Computed values

K2BiAuCl6 [P1, no. 1] by r2SCAN+rVV10 → hole mass (at 9° from the normal to the ac plane) 1.1 m_e, hole mass (at 9° from c) 4.8 m_e, hole mass (at 5° from a) 9.3 m_e
TlSb4F13 [I-4] by DFT (r2SCAN) → volume 16.7 Å³/atom [lab value: volume = 16.99 Å³/atom (295 K, diffraction)]
SrNiGe2 [R-3m] by DFT (r2SCAN) → volume 20.2 Å³/atom
C18H18N8Pd [P-1] by r2SCAN+rVV10 → electron mass (at 20° from [1−11]) 3.6 m_e, electron mass (at 30° from a) 5.2 m_e, electron mass (at 11° from b) 11 m_e
Tl2CaF4 [I4/mmm] by DFT (r2SCAN) → hole mass (in the ab plane) 2.3 m_e, hole mass (along c) 3.6 m_e
La2OSeF2 [R-3m, no. 166] by AM05 (remark: doubtful: it includes the strain energy of another functional's geometry) → formation energy -3.49 eV/atom
MgZrZn3 [Cmcm], (021) surface, ending in Zn (out of ZrZn) over Zr (out of ZrZn) and Zn by DFT (r2SCAN) → tensile surface stress averaged over directions 1.3 N/m
Hf6TiMnPd4 [I4mm] by SevenNet-0 (machine-learned potential) (remark: not the ground state) → volume 18.5 Å³/atom
LaCuSe2 [P2_1/c, no. 14] by hybrid DFT (HSE06) → theoretical band gap 1.70 eV
Sc2Ge [P4/nmm, no. 129] by HSE12s → volume 20.7 Å³/atom
WCrCo2 [P4/mmm, no. 123] by DFT (r2SCAN) → magnetic moment 0.00 μB/atom
BaFe2F8 [C2, no. 5] by r2SCAN+U and HSE06 → strongest infrared line 497 cm-1, strongest infrared line's intensity 747 km/mol, total infrared intensity 3686 km/mol, highest polar longitudinal frequency 612 cm-1
FrYbCl3 [Pm-3m] by r2SCAN+rVV10 shifted to the HSE06 gap → refractive index at long wavelengths 1.74, electronic permittivity 3.04, refractive index at 589 nm 1.79, Abbe number 19, onset of direct absorption at 1 per μm 3.36 eV, theoretical onset above band gap 0.46 eV
Ru(0001) (P6_3/mmc)/PdCu3(111) (Pm-3m) by r2SCAN+rVV10 → work of separation 4.32 J/m², shortest distance across 2.66 Å, contact potential 0.35 eV
B2 CoGa [Pm-3m, no. 221] by DFT (r2SCAN) → shear modulus 93 GPa, Young's modulus 239 GPa
TiVF6 [R-3, no. 148] by r2SCAN+U → magnetic moment 0.38 μB/atom
Cu3In2GaSe6 [C2, no. 5] by hybrid DFT (HSE06) → magnetic moment 0.00 μB/atom
ScRh4Al3 [P4/mmm, no. 123] by DFT (r2SCAN) → elastic constant (C11) 327 GPa, elastic constant (C12) 118 GPa, elastic constant (C13) 145 GPa, elastic constant (C33) 291 GPa, elastic constant (C44) 102 GPa, elastic constant (C66) 107 GPa
(301) NpPd8 surface [I4/mmm, no. 139] by DFT (r2SCAN) → work function 4.55 eV
Zn2LaPtGa [I4mm] by hybrid DFT (HSE06) → theoretical band gap 0.00 eV
Ag2ZnSiSe2S2 [C2, no. 5] by hybrid DFT (HSE06) → magnetic moment 0.00 μB/atom
ordered CuIn0.5Ga0.5S2 [I-4, no. 82], missing copper atom (v_{Cu}), Wyckoff site 2a, (x, y, z) = (0, 0, 0), atomic chemical potentials minimizing the defect formation energy by r2SCAN with HSE06 band edges → formation energy with Fermi level at valence band top (charge 0) 0.81 eV, formation energy with Fermi level at valence band top (charge -1) 0.89 eV
LiMnSb [P4/nmm, no. 129] by hybrid DFT (HSE06) → theoretical least direct gap 1.80 eV, theoretical band gap with spin-orbit coupling 1.19 eV
La3SnN2 [Pmmn, no. 59] by r2SCAN+rVV10 → states at the Fermi level 0.53 per eV per atom
SrGa2P2 [R-3m, no. 166] by DFT (r2SCAN) → highest polar longitudinal frequency 345 cm-1
ordered K2.5Na0.5P [P6_3/mmc, no. 194] by r2SCAN with spin–orbit coupling → r2SCAN gap with the coupling 0.53 eV
K5Pu3O12 [P-62m, no. 189] by DFT (r2SCAN) (remark: metallic, and in good metals electrons carry most of the heat) → bulk over shear modulus 1.90, longitudinal sound speed 3.93 km/s, transverse sound speed 2.18 km/s, mean sound speed 2.43 km/s, Debye temperature 282 K, minimum lattice thermal conductivity 0.70 W/(m K)
V2MoSi6 [C222] by DFT (r2SCAN) → volume 12.8 Å³/atom
MgGa2SiN4 [I-42m, no. 121] by DFT (r2SCAN) → highest phonon frequency 923 cm-1, highest longitudinal phonon frequency at gamma 923 cm-1, mean phonon frequency 477 cm-1, Debye temperature of the mean phonon frequency 914 K, widest phonon gap 88 cm-1, zero point energy 88.6 meV/atom
rock salt silver(I) chloride by BLYP → lattice constant a 5.759 Å [lab value: a = 5.547 Å (sodium chloride structure)]
Rb2NaInF6 [I4/m, no. 87] by DFT (r2SCAN) (remark: doubtful; without LO-TO splitting) → highest zone-center phonon 514 cm-1
C8H6AgN3O2 [P21/c] by r2SCAN+rVV10 → electrons per atom (filled shells, N 2p) 3.1, band centre from the valence band top (filled shells, N 2p) -5.59 eV, electrons per atom (filled shells, H 1s) 0.7, band centre from the valence band top (filled shells, H 1s) -6.20 eV